Computed values

We ran r²SCAN on K2NiF4-type Rb2MgF4 in I4/mmm and found that its vibrational entropy at 50 K is 18.9 J/(mol K), its vibrational entropy at 100 K is 63.0 J/(mol K), its vibrational entropy at 200 K is 143.5 J/(mol K), its vibrational entropy at 298 K is 202.3 J/(mol K), its vibrational entropy at 600 K is 317.1 J/(mol K) and its vibrational entropy at 1000 K is 404.6 J/(mol K). We ran r²SCAN on intermetallic CaPtInSn in Amm2 and found that its hull distance is 0.0 meV per atom, its cohesive energy is 4.17 eV atom⁻¹, its density of states at the Fermi energy is 0.30 per eV per atom, its γ_band is 2.80 mJ/(mol K²), its mass per unit volume is 8.59 g cm⁻³ and its DFT+SOC formation energy is -0.801 eV atom⁻¹. We ran r2SCAN+rVV10, harmonic on Ba3GeO in R-3c and found that its upper-to-lower edge frequency ratio of the lowest phonon band gap (r2SCAN, 1 if no gap) is 1.18, its zero-point energy (ZPE) calculated with r2SCAN is 21.6 meV per atom and its vibrational entropy S_vib at 298 K (r2SCAN) is 227.0 J/(mol K). We ran r²SCAN on intermetallic Sc3TaCo4 in P4/mmm and found that its hull distance is 12 meV per atom, its cohesive energy is 5.16 eV atom⁻¹, its density of states at the Fermi energy is 0.41 per eV per atom, its γ_band is 7.76 mJ/(mol K²), its mass per unit volume is 7.50 g cm⁻³ and its DFT+SOC formation energy is -0.295 eV atom⁻¹. We ran r²SCAN on intermetallic Ag5Al in Pmmn and found that its hull distance is 30 meV per atom, its cohesive energy is 3.01 eV atom⁻¹, its density of states at the Fermi energy is 0.31 per eV per atom, its γ_band is 4.32 mJ/(mol K²) and its mass per unit volume is 9.29 g cm⁻³. We ran PBEsol+DMFT on Rh3Pd2PtO6 (rhodium palladium platinum oxide) in C2/m and found that its Sommerfeld parameter γ is 5.17 mJ/(mol K²). When Sr4CoN3 (strontium cobalt nitride) in I4/mmm is calculated with PET-OMat, harmonic, on a structure that the potential relaxed and DFT didn't, the upper-to-lower edge frequency ratio of the lowest phonon band gap (machine-learning potential, 1 if no gap) is 1.18, the zero-point vibrational energy (ZPVE) from a machine-learning interatomic potential is 39.9 meV per atom and the vibrational entropy at 298 K from a machine-learning potential is 255.2 J/(mol K). When intermetallic ReFe2Ni in P4/mmm (pressure: 2.5 GPa) is calculated with PBEsol+DMFT, the Sommerfeld parameter γ is 38.976 mJ/(mol K²). We ran r²SCAN on alpha-uranium disilicide (USi2) and found that its hull distance is 11 meV per atom, its cohesive energy is 5.35 eV atom⁻¹, its density of states at the Fermi energy is 0.68 per eV per atom, its γ_band is 4.83 mJ/(mol K²), its mass per unit volume is 8.71 g cm⁻³ and its DFT+SOC formation energy is -0.431 eV atom⁻¹. When it is measured, the density is 8.98 g/cm³ (body-centred tetragonal, theoretical density) and the formation enthalpy is -131 kJ/mol (direct-reaction calorimetry). When K6MgSi8 (potassium magnesium silicide) in Pa-3 is calculated with a learned potential, harmonic, on a structure that the potential relaxed and DFT didn't, the upper-to-lower edge frequency ratio of the lowest phonon band gap (machine-learning potential, 1 if no gap) is 1.09, the zero-point vibrational energy (ZPVE) from a machine-learning interatomic potential is 33.4 meV per atom and the vibrational entropy at 298 K from a machine-learning potential is 538 J/(mol K). When intermetallic AgIn2Al in R3m is calculated with r²SCAN, the hull distance is 124 meV per atom, the cohesive energy is 2.74 eV atom⁻¹, the density of states at the Fermi energy is 0.32 per eV per atom, the γ_band is 3.00 mJ/(mol K²) and the mass per unit volume is 7.12 g cm⁻³. We ran r²SCAN on cobalt monogermanide (CoGe) in P63/mmc and found that its hull distance is 112 meV per atom, its cohesive energy is 4.30 eV atom⁻¹, its density of states at the Fermi energy is 0.54 per eV per atom, its γ_band is 2.54 mJ/(mol K²) and its mass per unit volume is 8.18 g cm⁻³. Experimentally, CoGe (Ni3Sn4 type, C2/m) has a density of 8.24 g/cm³ (pycnometric).